Calculated properties

Compound & Space group & Case & lab value & Functional & Remark & Result \\
\hline
CsCoCl3·2H2O & Pcca & - & - & r2SCAN+U and HSE06 & - & frequency of the strongest IR mode 3446 1/cm; highest infrared intensity among the vibrational modes 2534 km/mol; total integrated IR intensity 7246 km/mol; frequency of the highest polar LO mode 3549 1/cm \\
intermetallic EuCo5 & Cmcm & - & - & DFT-r2SCAN & - & cell volume per atom 15 Å³ per atom \\
PbBe2ZnSe4 (lead beryllium zinc selenide) & Pm & - & - & evGW@r2SCAN & - & calculated band-gap energy 1.4 eV \\
strontium yttrate (SrY2O4) & Pnma & V_Sr & - & r2SCAN with HSE06 band edges & further charges may be stable & PL FWHM (300 K, electron capture, initial charge -1) 0.68 eV \\
Ni(SeO3)2 & P21/c & - & - & r2SCAN+U & - & band gap pressure coefficient 9.9 meV/GPa; calculated dE_g/d ln V -0.44 eV; calculated dE_g^dir/d ln V -0.91 eV; bulk modulus (K) 45.1 GPa \\
FrIF6 & R-3 & - & - & DFT-r2SCAN & - & ⟨q_Bader⟩(Fr) 0.98 e; ⟨q_Bader⟩(I) 3.10 e; ⟨q_Bader⟩(F) -0.68 e \\
intermetallic V14MoAl & Cmmm & - & - & DFT-r2SCAN & - & net spin moment 0.0 Bohr magnetons per atom \\
calcium magnesium diphosphate (CaMgP2O7) & P-1 & Mg_i & - & r2SCAN with HSE06 band edges & further charges may be stable & transition level (2+/0) above E_v 5.19 eV; transition level (2+/0) below E_c 2.03 eV \\
intermetallic YScAgIn & F-43m & - & - & DFT-r2SCAN & - & calculated band-gap energy 0.0 eV \\
Sr2Pd3PtAs4 & P-4m2 & - & - & DFT-r2SCAN & - & plasma frequency 4.10 eV; square root of the mean-square Fermi velocity 5.18 ×10⁵ m/s; interconnect figure of merit ρλ 17.6 ×10⁻¹⁶ Ω m²; minimum unscreened plasma frequency 1.77 eV; maximum plasma energy ħω_p 4.86 eV; ρ_0λ along the best axis 12.7 ×10⁻¹⁶ Ω m² \\
intermetallic VPd3 & P63/mmc & - & VPd3 (I4/mmm): shear modulus = 75.5 GPa (ultrasonic sound velocities at 10 MHz), bulk modulus = 180.3 GPa (ultrasonic sound velocities at 10 MHz) & DFT-r2SCAN & - & G 61.3 GPa; Young modulus 166 GPa; lateral contraction ratio ν 0.35; density ρ 10.6 g/cm^3; bulk modulus (K) 186 GPa; universal anisotropic index 0.54 \\
intermetallic TiRhCu & C2/c & (010)-plane biaxial strain: +1.5% & - & DFT-r2SCAN & - & lowest q = 0 optical phonon frequency ν_opt (minus sign if imaginary) 53.80 1/cm \\
AgCuHgSiTe4 & I-4 & - & - & r2SCAN+rVV10 & - & formation energy from the elements -0.1 eV per atom \\
Ag2SiS3 & Cc & electrons & - & r2SCAN with spin–orbit coupling & - & Seebeck coefficient at room temperature and a carrier concentration of 1e+18 cm⁻³ -309 μV/K; Seebeck coefficient at room temperature and a carrier concentration of 1e+19 cm⁻³ -133 μV/K; Seebeck coefficient at room temperature and a carrier concentration of 1e+20 cm⁻³ -36 μV/K \\
Mg3Ni3MnO8 & R-3m & - & - & Boltzmann equation in r2SCAN+U & without scattering by spins & r2SCAN+U Boltzmann-transport phonon thermal conductivity anisotropy factor (highest/lowest direction) at room temperature 1.29; κ_lat along the lowest-conductivity axis (T = 300 K, BTE, r²SCAN+U) 12.03 W/m·K; mean phonon thermal conductivity κ_ph at room temperature calculated using r2SCAN with a Hubbard U correction 13.2 W/m·K \\
guanidinium tribromocadmate (CdCN3H6Br3) & C2/c & - & - & r2SCAN+rVV10 & - & G 5.5 GPa; Young modulus 14.7 GPa; lateral contraction ratio ν 0.35; density ρ 3.28 g/cm^3; bulk modulus (K) 14.7 GPa; universal anisotropic index 2.9 \\
Hf2Nb2C3 (hafnium niobium carbide) & C2/m & (1 0 1) facet & - & DFT-PBEsol & - & specific surface energy 2.4 J m-2 \\
Ba4OI6 & P63mc & - & - & r2SCAN and r2SCAN+rVV10 & - & static dielectric constant 8 \\
Ba2TiSe3S & Immm & - & - & r2SCAN with spin–orbit coupling & The undoped crystal's own electrons and holes change the coefficient by 10 μV/K or more up to 10²⁰ per cm³ at 300 K, up to 10²⁰ at 600 K and up to 10²¹ at 900 K, and the second set's often at heavier doping and lower temperature too. Those values, of which some even have their sign reversed, hang on the gap, and on giving electrons and holes the same relaxation time. r2SCAN usually makes a gap too narrow. HSE06 gives these bands a gap of 0.36 eV & carrier concentration n = p in the undoped material at room temperature 1.5e+19 per cm³; carrier concentration n = p in the undoped material at 600 K 4.7e+19 per cm³; carrier concentration n = p in the undoped material at 900 K 9.4e+19 per cm³ \\
hafnium zirconate (HfZrO4) & Pc & Sr_Hf-Y_Hf associate, atomically ordered alloy & - & PBE0 & the host may rearrange around Sr_Hf–Y_Hf(+1); the host may rearrange around Sr_Hf(+1) & complex binding energy (positive if bound) for (Sr_Hf–Y_Hf)⁺ from Sr_Hf⁺ + Y_Hf⁰ 0.41 eV \\
V2RuN & P63/mmc & neutral N vacancy & - & DFT-r2SCAN & - & change in total cell magnetization due to one vacancy 1.52 Bohr magnetons \\
BiAuHfTe4 & Cm & no spin & - & r2SCAN+rVV10 & - & density ρ 8.19 g/cm^3; energy of cohesion 3.75 eV per atom \\
Na6HgF12 (sodium mercury fluoride) & R-3 & - & - & DFT-r2SCAN & - & Hg–F nearest-neighbor distance 2.08 Å; Na–F nearest-neighbor distance 2.24 Å \\
Ba3In2O5Te & P4/mmm & - & - & HSE06 with spin–orbit coupling & - & a-axis electrical conductivity per relaxation time σ/τ of the undoped material at room temperature 0.00054 ×10¹⁸ per Ω m s; a-axis electrical conductivity per relaxation time σ/τ of the undoped material at 600 K 0.074 ×10¹⁸ per Ω m s; a-axis electrical conductivity per relaxation time σ/τ of the undoped material at 900 K 0.49 ×10¹⁸ per Ω m s; intrinsic c-axis conductivity per unit relaxation time (σ_c/τ) at room temperature 0.00042 ×10¹⁸ per Ω m s; intrinsic c-axis conductivity per unit relaxation time (σ_c/τ) at T = 600 K 0.061 ×10¹⁸ per Ω m s; intrinsic c-axis conductivity per unit relaxation time (σ_c/τ) at T = 900 K 0.41 ×10¹⁸ per Ω m s \\